First-principles data

| formula | space group | system | lab value | theory | result |
|---|---|---|---|---|---|
| TlAlSe2 | I4/mcm | - | - | r2SCAN+rVV10 shifted to the HSE06 gap | real part of the refractive index at 589 nm with the electric field perpendicular to c 3.10; refractive index at 589 nm for light polarized along c 3.18 |
| LiBiF4 | I41/a | - | volume = 13.25 Å³/atom (diffraction) | r2SCAN+rVV10 | atomic volume 12.8 Å³ per atom |
| ordered ZnGe0.5Si0.5P2 | I-4 | v_P center | - | r2SCAN with HSE06 band edges | transition level ε(0/1+) measured from the VBM 0.72 eV; donor ionization energy (0/1+) 1.17 eV; acceptor ionization energy (1−/0) 1.20 eV; transition level ε(1−/0) measured down from the CBM 0.68 eV |
| Rb2MnF4 | I4/mmm | - | - | r2SCAN meta-GGA | ΔHf -2.99 eV per atom |